Calculated properties

When monoclinic silver(I) carbonate (+2% uniaxial strain along [001], other dimensions held) is calculated with DFT (LDA), the electron effective mass m* is 0.76 m_e.
When B3 beryllium telluride is calculated with DFT-HSE06, the net spin moment is 0.00 Bohr magnetons per atom.
When L10 iron platinum in #123 (+1.5% shear strain between [110] and [001]) is calculated with TM, the near-Fermi-level density of states (DOS, window half-width ≈ 0.2 eV) is 0.611 states/eV per atom, the average Fermi velocity is 5.326 10⁵ m/s, the spin polarisation in the vicinity of the Fermi level is -39.03 %, the maximum local spin moment is 2.936 μB, the strain energy Es is 1.225 meV per atom and the tangential stress is 1.919 GPa. In experiments on FePt (P4/mmm), the ordered moment is 2.8 μB (for Fe, by neutron diffraction, on a bulk sample).
We ran r²SCAN+rVV10 on amorphous Si53Al40Zr7 oxide (remark: a learned potential made the glass) and found that its amorphous limit of thermal conductivity (Cahill–Pohl) at 300 K is 1.1 W m⁻¹ K⁻¹, its Cahill-Pohl minimum thermal conductivity at high temperature is 1.3 W m⁻¹ K⁻¹, its longitudinal sound velocity vl is 6.14 km s⁻¹ and its shear-wave velocity VS is 3.63 km s⁻¹.
When ordered Hf0.5Ti0.5VSeTe3 in #1 is calculated with rVV10, the heat of formation is -0.55 eV/atom.
We ran DFT-HSE06 on ordered Sn0.5Ge0.5F3 in #12 and found that its computed Eg^dir is 5.93 eV, its computed fundamental gap including spin–orbit effects is 5.55 eV and its computed direct band gap with SOC is 5.88 eV.
We ran SevenNet-l3i5 (machine-learned potential) on Al2 N1 Y6 in #225 and found that its lowest zone-centre optic mode frequency (negative when imaginary) is -56.04 cm-1.
We ran GW (G0W0@r²SCAN) on Cu2 Se1 Si1 Te2 in #36 and found that its Z factor at the conduction band edge is 0.75.